DFT results

Crystal & Space group & Case & Method & Remark & Result & experimental value \\
\hline
monoclinic Cs$_2$Ga$_3$As$_5$O$_{18}$ & C2/c, monoclinic & - & r2SCAN & - & convex hull distance ΔE$_{hull}$ 0.0 meV per atom; cohesive energy per atom 4.36 eV/atom; ρ 4.37 g cm⁻³ & Cs2Ga3As5O18 (monoclinic): density = 4.384 g/cm³ (single crystal, calculated from X-ray cell) \\
hexagonal AlZnDy & P6$_3$/mmc, hexagonal & - & r2SCAN & - & bulk modulus K 77 GPa & - \\
orthorhombic Bi$_8$InBa$_4$ & Pmm2, orthorhombic & - & r²SCAN+rVV10 & - & computed VBM–CBM gap 0.00 eV & - \\
monoclinic CeSrI$_4$(100) surface & C2/c, monoclinic & film thickness 4.2 Å & r2SCAN & - & surface energy σ 0.28 J m-2 & - \\
CoNi2 & Pnma & - & r2SCAN & - & magnetic moment per atom 1.11 μ_B/atom & - \\
orthorhombic Zr$_3$Sc & Imm2, orthorhombic & - & r2SCAN & - & unscreened plasma energy of the conduction electrons 2.98 eV; smallest principal Drude plasma energy ħω_p 2.32 eV; ħω of the lowest plasmon 7.27 eV; plasmonic FOM (−Re ε/Im ε) at 633 nm 0.00; solar absorptivity of the opaque material 39 %; visible transmittance T$_{vis}$ at a film thickness of 10 nm 17 % & - \\
cubic indium oxide & - & S replacing O (SO) & HSE06 & the host may rearrange around S_O(+4); S_O(+4) may not be converged & total magnetic moment in charge state +4 0 μ_B & - \\
ZnInGaO4 & R3m & Bi on Zn's site & r²SCAN with HSE06 band edges & further charges may be stable & PL FWHM (300 K, electron capture, initial charge +2) 0.54 eV & - \\
α-quartz-type GaAsO4 & P3121 & - & MS2 & - & second-order elastic constant C$_{33}$ 99.3 GPa; second-order elastic constant C$_{44}$ 26.8 GPa; second-order elastic constant C$_{66}$ 18.4 GPa & C33 = 103.5 GPa (single crystal, Brillouin spectroscopy), C44 = 30.7 GPa (single crystal, Brillouin spectroscopy), C66 = 19.12 GPa (single crystal, Brillouin spectroscopy) \\
C4H7NO5 & P212121 & - & r²SCAN+rVV10 & - & per-atom electron population of the occupied N(2p) states 4.1; occupied N 2p band center relative to the valence band maximum -5.37 eV & - \\
orthorhombic strontium yttrium oxide & Pnma, orthorhombic & Y antisite on the Sr site (YSr) & DD-RSH-CAM & further charges may be stable & zero-phonon transition energy for hole capture by the q = 0 defect 6.07 eV; lattice reorganization energy λ (h⁺ capture, initial q = 0) 1.30 eV; average vibrational quantum for hole capture by a center of charge 0 53 meV; lower bound to the Huang-Rhys S factor for hole capture at a centre in charge state 0 24.7; classical activation energy for non-radiative capture of a hole by the defect with charge 0 4.38 eV; emission maximum assuming radiative hole capture by a center of charge 0 4.77 eV & - \\
trigonal PuZnCsCl$_6$ & P312, trigonal & - & r²SCAN+rVV10 & - & separation of the two highest valence bands in the VBM spin channel 0.15 eV; E$_{VBM}$ − E$_{VBM}$(opposite spin) 2.46 eV & - \\
trigonal tribarium diantimonide & P-3m1, trigonal & - & r²SCAN+rVV10 & - & maximum phonon wavenumber 138 cm-1; highest Γ-point LO phonon wavenumber 138 cm-1; mean phonon frequency 78 cm-1; θ$_D$ (from mean phonon frequency) 149 K; maximum phonon gap width Δω$_{max}$ 0 cm-1; zero-point vibrational energy 14.5 meV per atom & - \\
triclinic V$_4$PbBa$_3$O$_{14}$ & P-1, triclinic & - & r2SCAN & - & computed VBM–CBM gap 3.42 eV & - \\
tetragonal Al$_4$ZnPd$_3$La$_2$ & P-4m2, tetragonal & - & r2SCAN & - & C11 139 GPa; C12 61.2 GPa; C13 87.8 GPa; C33 119 GPa; C44 28.3 GPa; C66 7.8 GPa & - \\
rhombohedral GaFe$_3$Mg$_2$ & R-3m, rhombohedral & - & PBEsol & - & second-order elastic constant C$_{13}$ 63.88 GPa; second-order elastic constant C$_{33}$ 202.5 GPa; second-order elastic constant C$_{44}$ 67.04 GPa; largest local magnetic moment (spin contribution) 2.088 μ_B; Voigt-Reuss-Hill Poisson ratio ν$_{VRH}$ 0.262; longitudinal sound velocity v$_l$ (polycrystalline) 5.824 km s⁻¹ & - \\
ScZrN & P-6m2 & - & PET-MAD-S 1.6 (machine-learned potential) & - & Voigt–Reuss–Hill shear modulus 80.74 GPa; E$_{Hill}$ 198.2 GPa; second-order elastic constant C$_{11}$ 289.0 GPa; second-order elastic constant C$_{12}$ 89.42 GPa; second-order elastic constant C$_{13}$ 35.47 GPa; second-order elastic constant C$_{33}$ 216.8 GPa & - \\
monoclinic HfTbNa$_3$O$_5$ & C2/c, monoclinic & - & r2SCAN & - & ρ 6.27 g cm⁻³; energy relative to the most stable decomposition products 15 meV per atom & - \\
rhombohedral Ni$_4$CaO$_8$ & R-3m, rhombohedral & Ni 2p level, reference: NiAl, in space group 221 & r2SCAN & - & initial-state term of the binding energy shift ΔE$_B$ 1.43 eV & - \\
monoclinic K$_3$MoO$_7$P & C2/m, monoclinic & holes in the valence band & HSE06 + SOC & The holes are so heavy that they may hop rather than move in bands, which the calculation assumes & maximum power factor divided by relaxation time at 300 K 1.9 ×10¹⁰ W/(m K² s); maximum power factor divided by relaxation time at 600 K 1.3 ×10¹⁰ W/(m K² s); maximum power factor divided by relaxation time at 900 K 1.4 ×10¹⁰ W/(m K² s) & - \\
VPd3 & P63/mmc & - & r2SCAN & - & Fermi-level density of states 0.72 per eV per atom & - \\
monoclinic InPtBa$_2$ & Cm, monoclinic & - & r²SCAN+rVV10 & metallic, and in good metals electrons carry most of the heat & Pugh's ductility index (B/G) 3.12; longitudinal wave speed c$_L$ 2.03 km s⁻¹; sound velocity v$_T$ (shear mode) 0.96 km s⁻¹; average acoustic velocity 1.08 km s⁻¹; Debye temperature 94 K; minimum lattice thermal conductivity κ$_{min}$ 0.19 W/m-K & - \\
BaPt3In2 & P6/mmm & - & r2SCAN & - & shortest Pt–In bond length 2.74 angstrom; shortest Ba–In bond length 3.43 angstrom & - \\
monoclinic In$_5$Pd$_2$Hf$_4$ & P2/m, monoclinic & - & r2SCAN & - & mean net atomic charge of Hf from Bader analysis 1.37 e; mean net atomic charge of Pd from Bader analysis -1.46 e; mean net atomic charge of In from Bader analysis -0.51 e & - \\
trigonal Sn$_2$Zn$_2$LaBa & P-3m1, trigonal & - & PBEsol & - & lowest optical phonon frequency at Γ (imaginary shown as negative) 64.56 cm-1; phonon contribution to the basal-plane electrical resistivity at 300 K 66.79 μΩ cm; c-axis electron-phonon resistivity at 300 K 914.4 μΩ cm; electron-phonon mass enhancement parameter λ 0.423; mean free path of electrons at 300 K 3.717 nm & - \\
Pb3AlF9·H2O & P-1 & - & r2SCAN & - & Frohlich constant for electrons 7.10; Fröhlich coupling constant α for holes 24.8; mean polar LO phonon energy 38 meV & - \\
orthorhombic Cu$_2$GeSiTe$_4$ & Fmm2, orthorhombic & - & r²SCAN+rVV10 & - & mean atomic volume 27.1 Å^3/atom & - \\
monoclinic InSrClBr$_2$ & P2$_1$/m, monoclinic & (001) biaxial strain, ε = -2.4% & r2SCAN & - & mean atomic volume 33.7 Å^3/atom & - \\
monoclinic YbCa$_2$SbO$_6$ & Pc, monoclinic & - & r2SCAN & - & mean net atomic charge of Ca from Bader analysis 1.59 e; mean net atomic charge of Yb from Bader analysis 2.16 e; mean net atomic charge of Sb from Bader analysis 3.04 e; mean net atomic charge of O from Bader analysis -1.40 e & - \\
MgPt5Al2 & I4/mmm & (100) surface, 4.0 Å film & PBEsol & - & surface energy σ 1.82 J m-2 & - \\
LaSe3 & Cmcm & - & r²SCAN+rVV10 & - & formation energy from the elements -1.45 eV/atom & - \\
triclinic GaS$_2$ & P-1, triclinic & - & r²SCAN + SOC & The undoped crystal's own electrons and holes change the coefficient by 10 μV/K or more up to 10¹⁸ per cm³ at 900 K, and the second set's often at heavier doping and lower temperature too. Those values hang on the gap, and on giving electrons and holes the same relaxation time. r2SCAN usually makes a gap too narrow. HSE06 gives these bands a gap of 2.16 eV & intrinsic Seebeck coefficient at 900 K -679 μV/K & - \\